Simulation summary

r²SCAN run on TaOsIr (Cmmm) finished: G-modulus = 162 GPa, Young modulus = 418 GPa
SevenNet-l3i5 (machine-learned potential) run on ZrAuGa (F-43m) (remark: without LO-TO splitting) finished: ω_max(Γ) = 167 cm-1
DD-r²SCANH run on KMgBO3 (C2/c) finished: computed bandgap energy = 8.5 eV
r²SCAN run on NdPdZn (P-62m) finished: unscreened Drude plasma energy = 3.70 eV, lowest of the three principal unscreened plasma energies = 3.21 eV, localised surface plasmon Q factor (−ε1/ε2) for 633 nm light = 0.27, opaque-surface solar absorptance α_sol = 38 %, luminous transmittance of a 10 nm thick film = 30 %, absorptive part ε2 of the interband dielectric function averaged from 800 to 2500 nm = 42
r²SCAN run on Y3Zn4Ga4 (Immm) finished: DOS(EF) = 0.44 per eV per atom
r²SCAN with HSE06 band edges run on MgSc2S4 (Fd-3m), cobalt replacing magnesium (Co_Mg) finished: (+1/0) CTL above the VBM = 0.32 eV, (+1/0) CTL below the CBM = 2.31 eV, (0/-1) CTL above the VBM = 2.33 eV, (0/-1) CTL below the CBM = 0.30 eV
r²SCAN+rVV10 with HSE06 band edges run on monoclinic Pd5B2(201)/rhombohedral ZnSnO3(11-20) interface (remark: this method failed a lab check: a barrier's change between two metals on one substrate) finished: electron barrier height = 0.0484 eV, hole barrier height = 3.10 eV
r²SCAN+rVV10 run on RbKPaCl6 (P-31c) finished: saturation magnetisation μ_0M_s = 0.037 T
r²SCAN run on Ti3GeO8 (C222) finished: electron effective mass along c = 0.71 m_0, me*[100] = 0.71 m_0, electron m* (∥ b) = 21 m_0
r²SCAN shifted to the HSE06 gap run on Sr3CePu2N6 (C2/m) finished: computed excess of the optical onset over the energy gap = 0.00 eV, threshold energy for direct absorption of 10 per micrometer = 1.86 eV, direct-transition absorption coefficient α(589 nm) = 17 per μm, η_max of an ideal 0.5 μm thick solar cell (direct transitions only) = 33.2 %
r²SCAN+rVV10 run on a-SnO2-In2O3 (molar ratio 81:19) (remark: a learned potential made the glass) finished: density d = 6.71 g/cc
r²SCAN+rVV10 run on beta-As2Te3 (R-3m) (remark: In frozen waves, with the same functional and other k-points, the mode nearest to the one at 15 cm⁻¹ lies at 22i, so that frequency is doubtful) finished: pressure coefficient dω/dp of the highest optical phonon = 1.2 cm-1/GPa, mode Grüneisen parameter of the highest-frequency phonon = 0.16, minimum of −∂ln ωi/∂ln V over modes with ωi ≥ 50 cm-1 = -0.21, bulk modulus = 29 GPa; vs expt.: bulk modulus = 37 GPa (295 K, synchrotron powder XRD in a diamond anvil cell)
r²SCAN+rVV10 run on BaAu2AsSe4 (I222) finished: Re(ε) at 633 nm = 8.0, ε2 at 633 nm = 8.5
r²SCAN with HSE06 band edges run on Na6MgS4 (P63mc), interstitial hydrogen (H_i), at the allowed chemical potentials that minimize its formation energy (remark: further charges may be stable) finished: formation energy with the Fermi level at midgap = 1.37 eV
r²SCAN+rVV10 run on Pmn21 Cu2ZnSiS4(010) on C2/c Bi2Se3O10(110) finished: work of separation per unit area = 0.23 J/m^2, shortest interatomic distance across the interface = 2.10 angstrom, dipole-induced potential shift at the interface = 0.82 eV
TASK run on PO2 (Im-3) finished: computed bandgap energy = 4.1 eV